Simulation summary

At the r2SCAN level, Zn8Co4Mg (space group I4/mmm, no. 139) shows a calculated band-gap energy of 0.0 eV. According to HSE06, CdMg5S6 (space group P31m, no. 157) has a calculated band-gap energy of 4.1 eV. According to HSE06+D3, Bi2Pb3Po2S4 (space group R-3m, no. 166) has a calculated band-gap energy of 0.5 eV. At the r2SCAN level, Y2TeH4 (space group R-3m, no. 166) shows a calculated band-gap energy of 1.5 eV. At the r2SCAN level, ScTa3B4 (space group Pmm2) shows a calculated band-gap energy of 0.0 eV. At the PBEsol+DMFT level, NiPt4Fe4Mn (space group P4mm, no. 99) shows a calculated band-gap energy of 0.0 eV. According to HSE06, Ge (space group Ia-3) has a calculated band-gap energy of 0.0 eV. According to HSE06, RhMn2S4 (space group P4_122, no. 91) has a calculated band-gap energy of 1.0 eV. At the HSE06 level, K2Sr3I8 (space group C2/m) shows a calculated band-gap energy of 5.1 eV. At the HSE06 level, HgCuCsSe2 (space group Cmme, no. 67) shows a calculated band-gap energy of 2.1 eV. At the HSE06 level, MnGeTe3 (space group R-3, no. 148) shows a calculated band-gap energy of 0.0 eV. According to r2SCAN, SnAu14Ge (space group Amm2, no. 38) has a calculated band-gap energy of 0.0 eV. At the HSE06 level, a (110) film of Zn5Ir4 (film thickness ~11 Å, {100}-oriented with respect to the parent cubic axes, Ga in place of the outermost Zn) shows a calculated band-gap energy of 0.0 eV. According to PBEsol, CsKSeS (space group P3m1) has a calculated band-gap energy of 1.1 eV. At the r2SCAN level, MnZrGe (space group Pnma, no. 62) shows a calculated band-gap energy of 0.0 eV. At the PBE0 level, ZnMgSe2 (space group P3m1, no. 156) (at 1.5 GPa) shows a calculated band-gap energy of 3.5 eV. At the r2SCAN+SOC level, chalcopyrite InCuTe2 shows a calculated band-gap energy of 0.2 eV. As measured, it has a band gap of 0.95 eV. At the r2SCANh level, Ge2ON2 (space group C2/m, no. 12) shows a calculated band-gap energy of 2.3 eV. According to HISS+SOC, the ScLaP(100) surface (space group I4/mmm, no. 139) (4.2 Å thick film) has a calculated band-gap energy of 0.0 eV. At the HSE06 level, PbPuF6 (space group R-3m) shows a calculated band-gap energy of 3.8 eV. At the HSE06 level, the Ru5V4Sc(110) surface (space group P4/mmm, no. 123) (4.2 Å thick film) shows a calculated band-gap energy of 0.0 eV. According to r2SCAN, AgPdSrAsSb (space group P4/nmm, no. 129) has a calculated band-gap energy of 0.0 eV. According to HSE12s, RhMnP (space group P-62m, no. 189) has a calculated band-gap energy of 0.0 eV. At the HSE06 level, Sn3Ba2S8 (space group C2/m, no. 12) shows a calculated band-gap energy of 1.9 eV.